DFT results

TaSiSe [P4/nmm] by r2SCAN+rVV10 → DOS at the Fermi level 0.36 per eV per atom
SrSi$_7$N$_{10}$ [Pc] by DFT-r2SCAN (remark: without LO-TO splitting) → highest phonon wavenumber at q = 0 (without LO–TO splitting) 1189 cm⁻¹
La2InN [P63/mmc] by PET-OMat-S (machine-learned potential) → G$_{Hill}$ 21.32 GPa, Hill-averaged Young's modulus 56.69 GPa, single-crystal elastic constant C11 78.60 GPa, single-crystal elastic constant C12 38.58 GPa, single-crystal elastic constant C13 42.18 GPa, single-crystal elastic constant C33 100.6 GPa
ScBaSi [P4/nmm] by DFT-r2SCAN → interband contribution to ε$_2$ at 0.5 eV 22, interband contribution to ε$_2$ at 0.75 eV 14, interband contribution to ε$_2$ at 1 eV 10, interband contribution to ε$_2$ at 1.25 eV 8.1, interband contribution to ε$_2$ at 1.5 eV 8.0, interband contribution to ε$_2$ at 2 eV 15
Al$_2$FeMn [P4/mmm] by DFT-r2SCAN → magnetic moment per atom 0.00 Bohr magnetons per atom [experiment: Al2FeMn (alloy, Pm-3m): saturation moment per atom 0.44 μB (2 K, SQUID)]
CrB-type PtTh by PBEsol + spin-orbit coupling → high-energy cut-off of the phonon spectrum 17 meV
Bi$_2$Ca$_2$Ra$_2$S [I4/mmm] by r2SCAN+rVV10 shifted to the HSE06 gap → n$_{⊥c}$ (λ = 589 nm) 3.76, refractive index at 589 nm for light polarized along c 3.79
Ga$_2$MnHf [P4/mmm] by DFT-r2SCAN → volume 16.4 Å³/atom
RhNiKCl$_6$ [P$\bar{3}$1m] by DFT-r2SCAN (remark: doubtful: it includes the strain energy of another functional's geometry) → total-energy difference E − E(ordered P312) 87.90 meV/atom
Al$_2$Ga$_3$InP$_6$ [Pmm2] by PET-OMAD-S+D3(BJ) (machine-learned potential) → lowest zone-center optical phonon frequency (negative if imaginary) 56.35 cm⁻¹, average κ$_L$ at room temperature 25.94 W/(m K), mean phonon thermal conductivity κ$_{ph}$ at room temperature, excluding phonon-isotope scattering 26.30 W/(m K)
Au$_3$Ca$_2$Sr [P4/mmm], (110) surface, d$_{slab}$ = 12.9 Å by r2SCAN+SOC → theoretical E$_g$ 0.00 eV
Ag(110)/monolayer MoSe$_2$ junction by r2SCAN+rVV10 with HSE06 band edges (remark: this method failed a lab check: a barrier's change between two contacts, against spectra) → electron barrier height 0.436 eV, hole barrier height 1.37 eV
InGa5Sb6 [P2], Sn substituting for Ga (site 2 of 3), 1 in 10 by DFT-r2SCAN → unit-cell parameter a 6.277 Å, b 6.287 Å, unit-cell parameter c 9.851 Å, doped-site bond distance d$_{avg}$, averaged over the 4 nearest neighbours 2.847 Å, relative change in volume per atom 3.222 %
Al$_6$Ga$_2$Mg [C2/m] by DFT-r2SCAN → interband contribution to ε$_2$ at 3 eV 6.8, interband contribution to ε$_2$ at 5 eV 1.3
BeCuCsS$_2$ [Cmme] by DFT-r2SCAN → E$_{hull}$ 17 meV/atom, cohesive energy of the solid 3.87 eV per atom, calculated density 3.98 g/cc
doubly ordered perovskite WNiYNaO$_6$ by DFT-HSE06 → largest sphere-integrated Ni moment magnitude 1.72 Bohr magnetons